Calculated properties

SiN (space group Cmc21, No. 36) / r2SCAN / ρ_calc: 2.78 g/cm^3 / formation energy with respect to competing phases: 144 meV atom⁻¹ / cohesion energy: 5.71 eV atom⁻¹; vs experiment: SiN (phase not stated): density = 3.17 g/cm³ (silicocyanogen, (Si2N2)x)
TiSi11N16 (space group P-4, No. 81) / HSE06 / calculated energy gap: 4.0 eV
SrSnGeO5 (space group C2/c) / r2SCAN / CBM effective mass: 0.36 mₑ
UHgO4 (space group Cmmm, No. 65) / HSE06 / calculated min. direct gap: 3.71 eV
CsAgO2 (space group Cmcm) / HSE06 / calculated min. direct gap: 3.05 eV
BaLaTl2 (space group Fm-3m) / r²SCAN+rVV10 / shear elastic modulus: 16 GPa / elastic modulus: 43 GPa
perovskite MgKF3 / PBEsol / CBM effective mass: 0.51 mₑ
Rb3SiF7 (space group Pm-3m, No. 221) / r2SCAN / atomic volume: 18 A^3/atom; vs experiment: Rb3SiF7 (P4/mbm): volume = 16.77 Å³/atom (diffraction)
pyrochlore Y2Ge2O7 (space group Fd-3m, No. 227), -1.2% uniaxial strain parallel to [111] / r2SCAN / calculated direct band gap: 4.288 eV
1.4-micron InP layer with 1.5E16/cm³ doping / PBE phonon scattering with HSE06-matched bands in an energy-diffusion equation / electron drift velocity at breakdown: 0.551 10⁷ cm/s
SnPbO2 (space group P4/nmm, No. 129) / r²SCAN+rVV10 / atomic volume: 19 A^3/atom
Zn4Se3S (space group P-43m) / PET-OMAD-S (machine-learned potential) / atomic volume: 22 A^3/atom
V2CrB6 (space group P6/mmm) / PBEsol (remark: the magnetic order is undecided) / magnetization M: 0.0 μ_B/atom
LiNaS (space group P4/nmm, No. 129) / r²SCAN+rVV10 / atomic volume: 17 A^3/atom
Br2O2Cl2 (space group Imma, No. 74) / rev-vdW-DF2 / atomic volume: 22 A^3/atom
L12 InLa3 / r²SCAN+rVV10 / ρ_calc: 6.90 g/cm^3 / formation energy with respect to competing phases: 5 meV atom⁻¹ / cohesion energy: 4.23 eV atom⁻¹ / D(EF): 1.30 per eV per atom
Mo2EuSi2B4 (space group Immm, No. 71) / PBE / ρ_calc: 6.53 g/cm^3 / formation energy with respect to competing phases: 248 meV atom⁻¹ / cohesion energy: 5.67 eV atom⁻¹ / D(EF): 0.51 per eV per atom
ThNa2P2 (space group P-3m1, No. 164) / r²SCAN+rVV10 / magnetization M: 0.0 μ_B/atom
AlAs / PET-OMAD-S+D3(BJ) (machine-learned potential) / lattice thermal conductivity at 300 K, averaged over x, y and z: 66.56 W m⁻¹ K⁻¹ / direction-averaged lattice contribution to the thermal conductivity at 300 K with every element isotopically pure: 66.56 W m⁻¹ K⁻¹; vs experiment: thermal conductivity = 84 W/(m K) (sphalerite, 300 K)
Sn3Mg5Sr (space group Cmcm, No. 63) / r2SCAN / atomic volume: 27 A^3/atom
Y2Lu3P4 (space group P-3m1, No. 164) / PBE / ΔEf: -1.4 eV atom⁻¹
WTaNaO6 (space group R3, No. 146) / HSE06 / calculated min. direct gap: 3.55 eV
AuPrSb2 (space group P4/nmm, No. 129) / PBEsol, harmonic / PBEsol highest phonon frequency ω_max: 162 cm^-1 / most negative phonon frequency (PBEsol, 0 if no imaginary modes): 0 cm^-1 / minimum PBEsol ω_opt at Γ (< 0 if imaginary): 41 cm^-1 / average Sb vibrational frequency (PBEsol): 107 cm^-1 / single-axis r.m.s. vibration amplitude of antimony at 298 K calculated with the PBEsol functional: 0.097 Å / single-axis r.m.s. vibration amplitude of antimony at 0 K calculated with the PBEsol functional: 0.039 Å
Lu2CCl2 (space group R-3m, No. 166) / r2SCAN / optical permittivity ε_opt: 6.50
Hf2Ge (space group I4/mcm, No. 140) / PW91 / density of states within about 0.2 eV of the Fermi energy: 0.391 states/eV per atom
Fe2Co2Cs3O8 (space group P1, No. 1) / r²SCAN+U / ρ_calc: 4.38 g/cm^3 / formation energy with respect to competing phases: 44 meV atom⁻¹
hcp Re (space group P63/mmc, No. 194) / PBEsol (remark: doubtful) / average vF: 5.165 10⁵ m/s
Ruddlesden–Popper TiEuKO4 (space group P4/nmm, No. 129) / r2SCAN / highest magnetic moment on any atom: 5.97 μ_B / magnetisation μ0M: 0.73 T
CrTl3F6 (space group Fm-3m, No. 225) / r²SCAN+U / atomic volume: 18 A^3/atom
Ca2PbS3 (space group Immm) / r2SCAN / ρ_calc: 4.34 g/cm^3 / cohesion energy: 4.49 eV atom⁻¹
CoAg2LiF6 (space group P-1, No. 2) / r²SCAN+U / highest magnetic moment on any atom: 3.09 μ_B / magnetisation μ0M: 0.00 T
CoPb2BaO5 (space group I4/mcm, No. 140) / r2SCAN / ρ_calc: 8.11 g/cm^3 / formation energy with respect to competing phases: 121 meV atom⁻¹ / cohesion energy: 4.53 eV atom⁻¹